Within r2SCAN, W2Fe3Co (P63/mmc) is found to have an E_f of 0.1 eV atom⁻¹.
SrRhZn3 (C2/m) was studied in r2SCAN, where its Sr-4d N(EF) per eV per Sr atom equals 0.46, its Rh-4d N(EF) per eV per Rh atom equals 0.49 and its Zn-3d N(EF) per eV per Zn atom equals 0.010.
Within r2SCAN+U+rVV10, Rb2TiCl4 (I4/mmm) is found to have a net spin moment of 0.0 μB/atom.
Within r2SCAN, Sr2PtAuN (P4/mmm) is found to have a Sr-site Vzz of -9.90 ×10²¹ V/m², an asymmetry parameter of the electric field gradient at Sr of 0.10, a Sr quadrupolar coupling constant CQ (absolute value) of 73.0 MHz, a highest Sr NQR frequency of 12.2 MHz and an asymmetry parameter of the electric field gradient at N of 0.00.
Within revPBE+D3, half-Heusler ZrCoSb (F-43m) is found to have a bulk modulus B of 152 GPa. Measurements on ZrCoSb (F-43m) find a bulk modulus of 135 GPa.
Within r2SCAN+rVV10, RbZnAlAs2 (Cmme) is found to have an electron effective mass along the c axis of 0.23 m_e, an electron effective mass along a of 0.24 m_e and an effective electron mass in the b direction of 2.9 m_e.
HfTaPt4 (C2/m) was studied in r2SCAN, where its Hf-site Vzz equals -2.45 ×10²¹ V/m², its asymmetry parameter of the electric field gradient at Hf equals 0.08, its Hf quadrupolar coupling constant CQ (absolute value) equals 199 MHz, its highest Hf NQR frequency equals 42.7 MHz and its Ta-site Vzz equals 2.39 ×10²¹ V/m².
V3Ta2Al (P4/mmm) was studied in HSE06, where its electronic density of states near the Fermi level (within about 0.2 eV) equals 0.740 states/eV per atom.
MgYAgCu (F-43m) was studied in PBEsol, where its bulk modulus B equals 76 GPa.
Within r2SCAN+rVV10, LaNb2Os2 (I4/mmm) is found to have a modulus of elasticity in shear of 37.5 GPa and an E of 105 GPa.
KAg2SbS4 (I-42m) was studied in HSE06, where its E_f equals -0.5 eV atom⁻¹.
TiOF2 (C222_1) (T/K = 300) was studied in r2SCAN+rVV10, where its lattice contribution to the thermal conductivity equals 4.7 W/(m K), its lattice contribution to thermal conductivity in the isotopically pure limit equals 4.7 W/(m K), its lattice thermal conductivity at a crystallite size of 100 nm equals 3.7 W/(m K), its lattice thermal diffusivity (D_lat) equals 1.8 mm²/s, its heat capacity at constant volume (Cv) equals 2.67 MJ/(m³ K) and its specific-heat-weighted anharmonic phonon linewidth in percent of frequency equals 2.9.
monoclinic SrSiO3(11-1) deposited on rhombohedral GeTe(11-20) was studied in r2SCAN+rVV10, where its work of interfacial separation equals 0.538 J m⁻², its shortest nearest-neighbor distance across the interface equals 1.93 angstrom and its interface dipole Δ equals -0.920 eV.
Within r2SCAN, Y6CO5 (C2/m) is found to have an interband ε2 at 0.5 eV of 64, an interband ε2 at 0.75 eV of 15, an interband ε2 at 1 eV of 5.9, an interband ε2 at 1.25 eV of 3.0, an interband ε2 at 1.5 eV of 1.7 and an interband ε2 at 2 eV of 0.89.
Sm2Zn(SO4)2(TeO3)2 (P-1) was studied in r2SCAN, where its Te a-axis RMS displacement at 298 K equals 0.081 angstrom, its square root of the b-axis mean-square displacement of Te at 298 K equals 0.090 angstrom, its root mean square atomic displacement (Te, ∥ c, 298 K) equals 0.084 angstrom, its S a-axis RMS displacement at 298 K equals 0.098 angstrom, its square root of the b-axis mean-square displacement of S at 298 K equals 0.083 angstrom and its root mean square atomic displacement (S, ∥ c, 298 K) equals 0.082 angstrom.
Within r2SCAN, Li3AlGeO5 (Pna2_1) is found to have a highest LO frequency of the IR-active modes of 914 cm^-1.
Within r2SCAN, Ca3Pd3Sn (Cmcm) is found to have a R at λ = 450 nm of 47 %, a R at λ = 550 nm of 47 %, a R at λ = 633 nm of 58 % and a R at λ = 650 nm of 60 %.
Sc3Ga2Al (P4/mmm) was studied in r2SCAN, where its n(Al 3p) per atom summed over filled states equals 2.3 and its EF-referenced center of mass of the occupied Al 3p partial DOS equals -2.81 eV.
MoNi2Pt6 (C2/m) was studied in r2SCAN, where its color coordinate L* equals 88, its CIELAB a* (+ red, − green) equals 1, its colour coordinate b* equals 3 and its colour coordinate C* (CIELAB) equals 3.
Within PBEsol+D3, BaAl4 (I4/mmm) (+0.75% biaxial strain in the (001) plane) is found to have an electronic density of states near the Fermi level (within about 0.2 eV) of 0.281 states/eV per atom, an energy relative to the unstrained structure of 0.838 meV/atom and an avg. in-plane stress (+ = tension) of 0.735 GPa.
Within r2SCAN, Th(AsO4)F (C2/m) is found to have a valence-band hole effective mass at an angle of 14° to the reciprocal axis c* of 1.8 m_e, a hole band mass in a direction inclined at 14° to [100] of 4.6 m_e and a hole effective mass along b of 12 m_e.
Within r2SCAN+rVV10, La2AgBi (P4/mmm) is found to have an ε′(633 nm) of 2.1 and a dielectric loss factor ε″ at 633 nm wavelength of 13.
Within r2SCAN, wulfenite (PbMoO4) (I41/a) (at 300 K) is found to have a frequency at which the normalised accumulated lattice thermal conductivity reaches 50% of 47 cm^-1 and a frequency at which the normalised accumulated lattice thermal conductivity reaches 90% of 326 cm^-1.
Cs3TlMn2Cl8 (P-3m1) was studied in r2SCAN+U+rVV10, where its in-plane (ab) electron effective mass equals 2.8 m_e and its electron effective mass along the c axis equals 15 m_e.